Calculated properties

We ran HSE on K$_2$LiScP$_2$ (No. 72) and found that its computed band gap is 2.01 eV.
We ran r²SCAN with HSE06 band edges on the interface between Nb$_5$Si$_3$ and AlGaSb$_2$(001) (remark: this method failed its lab check) and found that its electron barrier is 0.62 eV and its hole barrier is 0.23 eV.
When rhombohedral perovskite LaGaO$_3$ is calculated with MACE-MPA-0+D3(BJ) (machine-learned potential), the formation energy is -2.95 eV/atom.
When Mg on the Ga site in β-Ga$_2$Se$_3$ (No. 9) (Wyckoff position 4a (0, 0.09, 0)) is calculated with r²SCAN with HSE06 band edges (remark: further charges may be stable), the unpaired electrons (charge 0) is 1 and the unpaired electrons (charge -1) is 0.00.
When Tm2Cu(SO4)2(TeO3)2 (P-1) is calculated with Boltzmann equation in r²SCAN+U (remark: without scattering by spins), the ratio of the best direction's lattice thermal conductivity to the worst's at 300 K by the Boltzmann equation in r2SCAN+U is 1.66, the lattice thermal conductivity in its worst direction at 300 K by the Boltzmann equation in r2SCAN+U is 1.49 W/(m K) and the mean lattice thermal conductivity in r2SCAN+U at 300 K is 2.00 W/(m K).
When pyrochlore Lu$_2$V$_2$O$_7$ is calculated with r²SCAN, the lattice constant a is 9.899 Å, the density is 7.722 g/cm³, the mean distance to the nearest neighbour is 1.987 Å, the shortest distance from V to its first shell of neighbours is 1.929 Å and the longest distance from V to its first shell of neighbours is 1.929 Å. In the lab, Lu2V2O7 (Fd-3m) shows a = 9.937 Å (powder XRD).
When BaSn3As3 (R-3) is calculated with r²SCAN+rVV10, the resistivity times mean free path along worst axis is 486 ×10⁻¹⁶ Ω m².
We ran r²SCAN on Ba$_2$Au$_4$Zn$_3$In (No. 115) and found that its field gradient Vzz (Ba) is -1.98 ×10²¹ V/m², its field gradient's asymmetry (Ba) is 0.33, its quadrupole coupling size (Ba) is 11.3 MHz, its highest NQR line (Ba) is 5.74 MHz, its field gradient Vzz (In) is -1.78 ×10²¹ V/m² and its field gradient's asymmetry (In) is 0.00.